Task: estimate the r²SCAN+rVV10 result for HfP2S6 (space group Fdd2).
Answer: highest mode slope 7.9 cm-1/GPa, highest mode Gruneisen parameter 0.17, least Gruneisen parameter of modes from 50 cm-1 -0.1 and bulk modulus 13 GPa

Q: What does r²SCAN+rVV10 give for SnB2O3F2 (space group P31m, no. 157)?
A: The highest mode slope is -9.2 cm-1/GPa, the highest mode Gruneisen parameter is -0.54, the least Gruneisen parameter of modes from 50 cm-1 is -0.58 and the bulk modulus is 60 GPa.

Experimentally, In2S3 (I41/amd) has a bulk modulus of 63 GPa (powder, high-pressure X-ray diffraction).
Task: estimate the r2SCAN meta-GGA result for ε-In2S3.
Answer: highest mode slope 7.4 cm-1/GPa, highest mode Gruneisen parameter 1.79, least Gruneisen parameter of modes from 50 cm-1 0.8 and bulk modulus 83 GPa

Q: What does r2SCAN meta-GGA give for CsMn2P2 (space group I4/mmm, no. 139)?
A: The highest mode slope is 6.1 cm-1/GPa, the highest mode Gruneisen parameter is 0.56, the least Gruneisen parameter of modes from 50 cm-1 is 0.5 and the bulk modulus is 30 GPa.

Q: What does r2SCAN meta-GGA give for Ba4MnGa2S6F4 (space group Cmce)?
A: The highest mode slope is 5.9 cm-1/GPa, the highest mode Gruneisen parameter is 0.78, the least Gruneisen parameter of modes from 50 cm-1 is 0.5 and the bulk modulus is 53 GPa.

Experiment gives ZrC (Fm-3m) a bulk modulus of 223 GPa (cubic, polycrystal, 293 K).
Task: estimate the r2SCAN meta-GGA result for rock-salt ZrC (space group Fm-3m, no. 225).
Answer: highest mode slope 3.9 cm-1/GPa, highest mode Gruneisen parameter 2.22, least Gruneisen parameter of modes from 50 cm-1 2.22 and bulk modulus 230 GPa

Q: What does r²SCAN+rVV10 give for SiAsTe3 (space group R-3, no. 148)?
A: The highest mode slope is 3.4 cm-1/GPa, the highest mode Gruneisen parameter is 0.16, the least Gruneisen parameter of modes from 50 cm-1 is 0.1 and the bulk modulus is 24 GPa.

Task: estimate the r²SCAN+rVV10 result for CoC6O2N6H8 (space group C2/m, no. 12).
Answer: highest mode slope -50.4 cm-1/GPa, highest mode Gruneisen parameter -0.33, least Gruneisen parameter of modes from 50 cm-1 -2.7 and bulk modulus 22 GPa

When SbPO4 (P21/m) is measured, the bulk modulus is 36 GPa (monoclinic layered, 300 K, high-pressure powder XRD).
Task: estimate the r²SCAN+rVV10 result for SbPO4 (space group P21/m, no. 11).
Answer: highest mode slope 3.5 cm-1/GPa, highest mode Gruneisen parameter 0.13, least Gruneisen parameter of modes from 50 cm-1 -0.4 and bulk modulus 40 GPa

Task: estimate the r²SCAN+U result for monoclinic BiCrO3.
Answer: highest mode slope 6.7 cm-1/GPa, highest mode Gruneisen parameter 1.33, least Gruneisen parameter of modes from 50 cm-1 -1.04 and bulk modulus 139 GPa

Task: estimate the r2SCAN meta-GGA result for Ag2GeS3 (space group Cmc21, no. 36).
Answer: highest mode slope 7.2 cm-1/GPa, highest mode Gruneisen parameter 0.97, least Gruneisen parameter of modes from 50 cm-1 0.8 and bulk modulus 56 GPa

Q: What does r2SCAN meta-GGA give for Sr3Ga2O6 (space group I4/mmm, no. 139)?
A: The highest mode slope is 4.1 cm-1/GPa, the highest mode Gruneisen parameter is 0.80, the least Gruneisen parameter of modes from 50 cm-1 is 0.66 and the bulk modulus is 126 GPa.

Q: What does r2SCAN meta-GGA give for La5Nb2O12 (space group C2/m)?
A: The highest mode slope is 4.4 cm-1/GPa, the highest mode Gruneisen parameter is 0.87, the least Gruneisen parameter of modes from 50 cm-1 is 0.49 and the bulk modulus is 141 GPa.

Q: What does r2SCAN meta-GGA give for L21 Ni2VGa?
A: The highest mode slope is 2.2 cm-1/GPa, the highest mode Gruneisen parameter is 1.95, the least Gruneisen parameter of modes from 50 cm-1 is 1.95 and the bulk modulus is 205 GPa.

Q: What does r2SCAN meta-GGA give for AgGa3As2Se2 (space group P-4m2, no. 115)?
A: The highest mode slope is 4.4 cm-1/GPa, the highest mode Gruneisen parameter is 1.01, the least Gruneisen parameter of modes from 50 cm-1 is -0.6 and the bulk modulus is 64 GPa.

Q: What does r2SCAN meta-GGA give for tetragonal Mn2B (space group I4/mcm) (remark: In frozen waves, with the same functional and other k-points, the mode nearest to the one at 592 cm⁻¹ lies at 619, so that frequency is doubtful)?
A: The highest mode slope is 3.5 cm-1/GPa, the highest mode Gruneisen parameter is 1.33, the least Gruneisen parameter of modes from 50 cm-1 is 0.91 and the bulk modulus is 222 GPa.

Experimentally, CoF2 (P42/mnm) has a bulk modulus of 104 GPa (at room temperature, by x-ray diffraction under pressure).
Q: What does r²SCAN+U give for CoF2 (space group P42/mnm)?
A: The highest mode slope is 7.4 cm-1/GPa, the highest mode Gruneisen parameter is 1.63, the least Gruneisen parameter of modes from 50 cm-1 is -15.8 and the bulk modulus is 114 GPa.

Task: estimate the r2SCAN meta-GGA result for ordered Mg0.25Zn0.75Se (space group P-43m, no. 215).
Answer: highest mode slope 7.6 cm-1/GPa, highest mode Gruneisen parameter 1.53, least Gruneisen parameter of modes from 50 cm-1 -1.4 and bulk modulus 61 GPa

Task: estimate the r2SCAN meta-GGA result for BaCu2SnS4 (space group P3121, no. 152).
Answer: highest mode slope 7.8 cm-1/GPa, highest mode Gruneisen parameter 1.29, least Gruneisen parameter of modes from 50 cm-1 -0.5 and bulk modulus 59 GPa

Task: estimate the r²SCAN+U result for rutile MoO2 (space group P42/mnm, no. 136).
Answer: highest mode slope 5.7 cm-1/GPa, highest mode Gruneisen parameter 2.43, least Gruneisen parameter of modes from 50 cm-1 -4.6 and bulk modulus 242 GPa

Q: What does r2SCAN meta-GGA give for CaMg3O4 (space group Cmmm)?
A: The highest mode slope is 4.6 cm-1/GPa, the highest mode Gruneisen parameter is 1.16, the least Gruneisen parameter of modes from 50 cm-1 is 0.94 and the bulk modulus is 149 GPa.

Q: What does r2SCAN meta-GGA give for Ni3Ti-type ZrPd3?
A: The highest mode slope is 2.9 cm-1/GPa, the highest mode Gruneisen parameter is 2.53, the least Gruneisen parameter of modes from 50 cm-1 is 1.6 and the bulk modulus is 186 GPa.

Task: estimate the r2SCAN meta-GGA result for Ga7BN8 (space group Cm).
Answer: highest mode slope 3.9 cm-1/GPa, highest mode Gruneisen parameter 1.06, least Gruneisen parameter of modes from 50 cm-1 -0.3 and bulk modulus 209 GPa

Task: estimate the r2SCAN meta-GGA result for HgP2 (space group Pna21, no. 33).
Answer: highest mode slope 6.8 cm-1/GPa, highest mode Gruneisen parameter 0.91, least Gruneisen parameter of modes from 50 cm-1 0.0 and bulk modulus 62 GPa

In experiments on HfN (Fm-3m), the bulk modulus is 306 GPa (rock salt).
Task: estimate the r2SCAN meta-GGA result for B1 HfN.
Answer: highest mode slope 3.5 cm-1/GPa, highest mode Gruneisen parameter 1.97, least Gruneisen parameter of modes from 50 cm-1 1.97 and bulk modulus 282 GPa

Q: What does r2SCAN meta-GGA give for AgZnCr4S8 (space group F-43m, no. 216)?
A: The highest mode slope is 6.7 cm-1/GPa, the highest mode Gruneisen parameter is 1.58, the least Gruneisen parameter of modes from 50 cm-1 is -0.1 and the bulk modulus is 91 GPa.